Simulation summary

r2SCAN+rVV10 run on SiGe (110) with an orthorhombic BaTiO3 (010) overlayer finished: work of separation = 1.78 J/m², shortest distance across = 1.70 Å, interface dipole = -1.39 eV
DFT (PBEsol) run on Sr-Ca-Ga compound SrCa2Ga (space group P4mm) finished: elastic Debye temperature = 227.7 K
DFT (r2SCAN) run on Ca3Th2ZrN6 (calcium thorium zirconium nitride) (space group C2/m) finished: hole mass (along b) = 1.4 m_e, hole mass (at 18° from the normal to the ab plane) = 2.4 m_e, hole mass (at 18° from a) = 5.7 m_e
hybrid DFT (HSE06) run on Cs3RbCd2Sn2 (space group Pm) finished: calculated least direct gap = 0.65 eV, calculated band gap with spin-orbit coupling = 0.66 eV, calculated least direct gap with spin-orbit coupling = 0.66 eV
r2SCAN with HSE06 band edges run on aktashite (Cu6Hg3As4S12), Cu-on-As antisite (Cu_As), Wyckoff site 9b, x = 0.17, y = 0.12, z = 0.99, growth conditions minimizing the defect formation energy (remark: further charges may be stable) finished: formation energy with Fermi level in mid gap = 0.65 eV
DFT (r2SCAN) run on MnCoB2 (space group Pmc21) finished: energy of formation = -0.31 eV/atom
M06-HF run on In5P3As2 (space group Imm2) finished: calculated smallest direct gap = 4.921 eV; vs lab value: In5P3As2 (alloy, F-43m): band gap = 0.93 eV (film, 4 K, photoluminescence)
DFT (PBEsol) run on In-Pb-Sn compound In8PbSn2 (space group I4/mmm) finished: calculated band gap = 0.00 eV